Computed values

Ba2RuInO6 (Fm-3m, cubic), under biaxial strain of +1% in the (111) plane; HSE06 (remark: not the ground state); average volume per atom: 13.9 A^3/atom [experimental value: unstrained Ba2RuInO6 (P-3m1): volume 14.34 Å³/atom (diffraction)]
La3PdIn5 (P-62m, hexagonal); r²SCAN; average volume per atom: 27.0 A^3/atom